Calculated properties

| formula | space group | system | functional | remark | result | experiment |
|---|---|---|---|---|---|---|
| LiCu2SbS4 | P-42m | - | HSE06 | - | net moment 0.00 μB per atom | - |
| HSeY | No. 187 | - | r2SCAN | - | density 5.61 g/cm³; energy above competing phases -89 meV/atom; cohesive energy 4.66 eV/atom | - |
| NiPd2Be2 | I4/mmm | - | PBE | - | volume 11.2 Å³ per atom | - |
| CsF6NaPb | No. 216 | - | r2SCAN | - | electronic permittivity 2.08; lowest optical vibration at Γ 77 cm⁻¹; highest vibration at Γ, with the longitudinal shift 512 cm⁻¹ | - |
| PbS2Zn | No. 115 | - | PBEsol | - | volume 25.9 Å³ per atom | - |
| CdSe2Sn | No. 166 | on the lattice of PbCdSe2 | LDA | - | computed band gap 0.00 eV | - |
| Ba2IrO6Ta | No. 225 | - | r²SCAN+rVV10 | - | net moment 0.00 μB per atom | - |
| CuS2Sb | No. 156 | - | PBE | - | lowest optical phonon at the zone centre (negative if imaginary) 42.25 cm⁻¹ | - |
| Ni3Sn-type LaAl3 | P63/mmc | - | r²SCAN+rVV10 | - | density 4.11 g/cm³; energy above competing phases -23 meV/atom; cohesive energy 4.34 eV/atom; states at Fermi level 0.34 per eV per atom | density = 4.12 g/cm³ (X-ray density) |
| B2EuF2O3 | No. 150 | - | HSE06+D3 | - | largest atomic moment 6.84 μB; magnetisation 1.06 T; lead of parallel spins over the best other order 0.0 meV per magnetic atom | - |
| MoSeTe | No. 156 | ultrathin sheet, 2 layers | LDA | - | cleavage energy 0.26 J/m² | - |
| CoLiO4Sb | No. 11 | - | r²SCAN+U | - | density 4.99 g/cm³; energy above competing phases 71 meV/atom | - |
| boron arsenide | No. 194 | ultrathin sheet, 2 layers | rev-vdW-DF2 | - | cleavage energy 0.34 J/m² | - |
| GeSi4Sn | No. 119 | +4.5% biaxial strain in the (001) plane, other dimensions held | PBEsol | - | energy relative to the unstrained cell 45.60 meV/atom; mean in-plane stress, positive in tension 6.567 GPa | - |
| Mg2Ga2Se2S3 | P-3m1 | - | r²SCAN+rVV10 | - | density-of-states mass of the electrons 0.21 mₑ; electron mass in the lightest direction 0.15 mₑ; electron mass in the heaviest direction 0.43 mₑ; electrons' distance to the next band at their edge 0.64 eV; density-of-states mass of the holes 4.73 mₑ; hole mass in the lightest direction 1.47 mₑ | - |
| HNa5Sb2 | No. 160 | - | r2SCAN | - | net moment 0.00 μB per atom | - |
| GaHN2Ti4 | No. 156 | - | PBEsol | - | computed band gap 0.00 eV | - |
| monoclinic ZrO2 | P21/c | - | HSE06 | - | computed least direct gap 5.26 eV | smallest direct gap = 5.3 eV (monoclinic, electron energy loss spectroscopy) |
| wurtzite AlN | P63mc | +2.4% uniaxial strain along [0001] | MEAM (force field) | - | energy relative to the unstrained cell 4.604 meV/atom; uniaxial stress, positive in tension 6.036 GPa | - |
| 4H-BaCrO3 | P63/mmc | - | PBEsol+DMFT at 600 K, paramagnetic | - | mass enhancement by DMFT 3.6; electronic heat capacity coefficient γ by DMFT, per formula unit 29.3 mJ/(mol K²); largest instantaneous local moment along one axis by DMFT 2.31 μB; paramagnet's largest lasting local moment along one axis by DMFT 1.7 μB; paramagnet's gap by DMFT 0.0 eV | - |
| GeSi3 | No. 156 | -1.6% biaxial strain in the (0001) plane | PBEsol | doubtful: the gap is so narrow that the bands may be inverted | hole mass (harmonic mean over directions) 0.212 m_e | - |
| α-CrF4 | P42/mnm | - | r²SCAN+U | - | density 3.33 g/cm³; energy above competing phases 6 meV/atom | CrF4 (amorphous): density = 2.89 g/cm³ |
| Ge2P2S6 | No. 14 | - | TASK | - | computed excess of the least direct gap over the band gap in TASK 0.22 eV | - |
| MgZnSe2 | P3m1 | - | PBEsol+D3 | - | lowest optical phonon at the zone centre (negative if imaginary) 42.34 cm⁻¹ | - |